DFT results

At the r2SCAN+rVV10 level, NaHg₂AlBr₆ (P1) shows a ΔHf of -1.04 eV/atom.
At the r2SCAN level, PmMg₁₅Pb₈ (F-43m) shows a ΔHf of -0.18 eV/atom.
At the r2SCAN level, Cs₂InBi (R3) shows a ΔHf of -0.46 eV/atom.
At the r2SCAN+rVV10 level, ScSiTe3 (R-3) shows a ΔHf of -0.80 eV/atom.
At the r2SCAN+rVV10 level, MnCN2 (Pnma) shows a ΔHf of -0.31 eV/atom.
At the PBEsol level, ZrMn₄As₂ (P4₂/mnm) shows a ΔHf of -0.45 eV/atom.
According to r2SCAN, LiSrAlF6 (P-31c) has a ΔHf of -3.87 eV/atom.
According to r2SCAN, HoCoPd₆ (Fm-3m) has a ΔHf of -0.42 eV/atom.
At the r2SCAN level, LuNiAl₄ (Cmcm) shows a ΔHf of -0.55 eV/atom.
At the r2SCAN+U level, CoAsO₄ (I4₁md) shows a ΔHf of -1.31 eV/atom.
At the PBE level, fergusonite-type neodymium tantalate shows a ΔHf of -3.19 eV/atom.
At the r2SCAN level, GdOCl (R-3m) shows a ΔHf of -3.36 eV/atom. When GdOCl (P4/nmm) is measured, the formation enthalpy is -979 kJ/mol (298 K).
According to r2SCAN, HgTa2O6 (Fm-3m) has a ΔHf of -2.37 eV/atom.
At the r2SCAN+U level, Ba2FeTaO6 (Cmmm) shows a ΔHf of -2.99 eV/atom.
According to r2SCAN, Ba₃Ti₂O₆(O₂) (Cm) has a ΔHf of -3.06 eV/atom.
At the r2SCAN level, Be2TiO4 (I-42d) shows a ΔHf of -2.99 eV/atom.
At the PBE level, simple cubic antimony shows a ΔHf of 0.05 eV/atom. Measurements on Sb (amorphous, IV explosive) find a formation enthalpy of 2.54 kcal/mol (298 K).
At the r2SCAN level, La3MnFeS7 (P63) shows a ΔHf of -1.89 eV/atom.
At the r2SCAN level, Ba₂TlBi (Amm2) shows a ΔHf of -0.83 eV/atom.
At the r2SCAN level, La₂Pd₂In (P4/mbm) shows a ΔHf of -0.90 eV/atom.
At the r2SCAN+rVV10 level, Cs₂K₃AgAs₂ (R3m) shows a ΔHf of -0.48 eV/atom.
According to r2SCAN+U, orthorhombic holmium orthoferrite has a ΔHf of -2.91 eV/atom. Experimentally, HoFeO3 (Pnma) has a formation enthalpy of -1364 kJ/mol (298.15 K, solid-state electrochemical cells and DSC).
According to r2SCAN, NpZn₂ (P6/mmm) has a ΔHf of -0.26 eV/atom.
According to r2SCAN+rVV10, PdIn₂S₄ (I4/m) has a ΔHf of -0.64 eV/atom.
At the r2SCAN level, LiRuAl2 (Fm-3m) shows a ΔHf of -0.51 eV/atom.
According to HSE06, TlBa2NbO6 (P4mm) has a ΔHf of -2.40 eV/atom.
According to r2SCAN, LaRu3Ge2 (P6/mmm) has a ΔHf of -0.46 eV/atom.
According to LDA, Au2AgIn (P3m1) has a ΔHf of -0.01 eV/atom.
At the r2SCAN level, ScInN2 (P4/mmm) shows a ΔHf of -1.03 eV/atom.
According to r2SCAN, LiScB₂C₂ (P-6m2) has a ΔHf of -0.51 eV/atom.
At the r2SCAN+rVV10 level, beta-chromium(III) phosphate shows a ΔHf of -2.47 eV/atom.
At the r2SCAN+rVV10 level, Pb₃AlF₉ (R-3) shows a ΔHf of -2.97 eV/atom.